Simulation summary

When triclinic CuScW<sub>2</sub>O<sub>8</sub> [P-1, no. 2] is calculated with r2SCAN meta-GGA, the calculated electronic band gap is 1.10 eV.
When half-Heusler MgAuSn is calculated with DFT-LDA, the cell volume per atom is 21.4 Å^3/atom. In experiments on it, the volume is 21.95 Å³/atom (diffraction).
When monoclinic Mg<sub>4</sub>SnO<sub>5</sub> [C2/m, no. 12] is calculated with r2SCAN+rVV10, the calculated electronic band gap is 1.32 eV.
When tetragonal Co<sub>3</sub>Pt [I4/mmm, no. 139] is calculated with MACE-MPA-0 (machine-learned potential), the bulk modulus is 226 GPa.
We ran r2SCAN meta-GGA on a dilute O solute on N's site in TaMoN [P4/nmm] (remark: with a chemical potential of -2.13 eV for the replaced atom) and found that its heat of solution with respect to the pure elemental solute is -2.99 eV.
We ran r2SCAN meta-GGA on parawollastonite (CaSiO3) [P21/c] and found that its bulk modulus is 103 GPa. Experimentally, CaSiO3 (cubic perovskite, Pm-3m) has a bulk modulus of 236 GPa (300 K, isothermal, compression).
When Pbca PdS2(001) on Pnma Sb2Se3(100) is calculated with r2SCAN+rVV10 with HSE06 band edges, the E<sub>v</sub>(PdS<sub>2</sub>) - E<sub>v</sub>(Sb<sub>2</sub>Se<sub>3</sub>) is 0.16 eV and the E<sub>c</sub>(PdS<sub>2</sub>) - E<sub>c</sub>(Sb<sub>2</sub>Se<sub>3</sub>) is -0.27 eV.
We ran r2SCAN meta-GGA on cubic Nb<sub>4</sub>Ga<sub>2</sub>C [Fd-3m, no. 227] and found that its volume-specific absorption cross-section σ<sub>abs</sub>/V of a small sphere in H₂O (400–700 nm) is 12 μm²/μm³ and its volume-specific absorption cross-section σ<sub>abs</sub>/V of a small sphere in H₂O (700–1350 nm) is 3.8 μm²/μm³.
We ran r2SCAN+rVV10 on triclinic C<sub>24</sub>H<sub>34</sub>N<sub>4</sub>NiS<sub>4</sub> [P-1, no. 2] and found that its electron effective mass for density of states calculations is 14 mₑ, its effective DOS N<sub>c</sub> (T = 300 K) is 1.3e+21 per cm³, its energy separation between the two lowest conduction bands is 0.37 eV, its hole mass is 33 mₑ, its m<sub>dh</sub>* is 13 mₑ and its effective valence band density of states (300 K) is 1.2e+21 per cm³.
When Ag5TeSe4 [P-1] is calculated with r2SCAN meta-GGA, the product of resistivity and electron mean free path along the least favourable axis is 504 ×10⁻¹⁶ Ω m².
When C10H14Cl2N8O3 [P-1] is calculated with r2SCAN+rVV10, the electron effective mass for density of states calculations is 6.1 mₑ, the effective DOS N<sub>c</sub> (T = 300 K) is 3.8e+20 per cm³, the energy separation between the two lowest conduction bands is 0.22 eV, the hole mass is 8.7 mₑ, the m<sub>dh</sub>* is 9.0 mₑ and the effective valence band density of states (300 K) is 6.8e+20 per cm³.
When monoclinic Ca<sub>3</sub>YTi<sub>4</sub>O<sub>12</sub> (100) [Pm, no. 6] (terminated by 2 O, with O beneath) is calculated with r2SCAN meta-GGA, the work function is 2.95 eV.